r²SCAN gives LuBi$_2$O$_4$I (space group P4/mmm) a hydrostatic pressure coefficient of the energy gap of 108 meV/GPa, a computed bandgap volume deformation potential α$_V$ of -7.35 eV and a bulk modulus B of 68.3 GPa. r2SCAN+rVV10 predicts that magnesium selenide (space group Pm-3n) has a hydrostatic pressure coefficient of the energy gap of 44.8 meV/GPa, a computed bandgap volume deformation potential α$_V$ of -1.80 eV, a computed a$_V$ (lowest direct gap) of -1.80 eV and a bulk modulus B of 40.1 GPa. In the lab, MgSe (Fm-3m) shows a bulk modulus of 62.8 GPa (powder, energy-dispersive X-ray diffraction under pressure). r²SCAN gives Sr$_2$LaNbN$_4$ (space group Pmn2$_1$) a hydrostatic pressure coefficient of the energy gap of -12.4 meV/GPa, a computed bandgap volume deformation potential α$_V$ of 0.97 eV and a bulk modulus B of 77.7 GPa. r2SCAN+U predicts that CuCoO$_3$ (space group R-3) has a hydrostatic pressure coefficient of the energy gap of 0.4 meV/GPa, a computed bandgap volume deformation potential α$_V$ of -0.08 eV, a computed a$_V$ (lowest direct gap) of -0.28 eV, a d ln μ/d ln V of the magnetic moment μ of 0.94 and a bulk modulus B of 227 GPa. r²SCAN gives Ag2Ru2O7 (space group C2/m) a hydrostatic pressure coefficient of the energy gap of -33.1 meV/GPa, a computed bandgap volume deformation potential α$_V$ of 1.89 eV, a computed a$_V$ (lowest direct gap) of 1.56 eV, a d ln μ/d ln V of the magnetic moment μ of 0.90 and a bulk modulus B of 57.2 GPa. r2SCAN+rVV10 gives C$_{12}$H$_{18}$NiO$_4$ (space group P-1) a hydrostatic pressure coefficient of the energy gap of -37.5 meV/GPa, a computed bandgap volume deformation potential α$_V$ of 0.44 eV, a computed a$_V$ (lowest direct gap) of 0.39 eV and a bulk modulus B of 11.6 GPa. r2SCAN+rVV10 predicts that C$_8$H$_{22}$Br$_2$Si$_3$ (space group C2/c) has a hydrostatic pressure coefficient of the energy gap of -8.0 meV/GPa, a computed bandgap volume deformation potential α$_V$ of 0.07 eV, a computed a$_V$ (lowest direct gap) of -0.01 eV and a bulk modulus B of 8.6 GPa. r2SCAN+rVV10 gives Sr$_2$ZnBiN (space group P2$_1$/m) a hydrostatic pressure coefficient of the energy gap of -20.1 meV/GPa, a computed bandgap volume deformation potential α$_V$ of 0.94 eV, a computed a$_V$ (lowest direct gap) of -4.29 eV and a bulk modulus B of 47.0 GPa. r²SCAN predicts that cubic strontium magnesium molybdate has a hydrostatic pressure coefficient of the energy gap of 7.6 meV/GPa, a computed bandgap volume deformation potential α$_V$ of -1.10 eV, a computed a$_V$ (lowest direct gap) of -1.24 eV and a bulk modulus B of 144 GPa.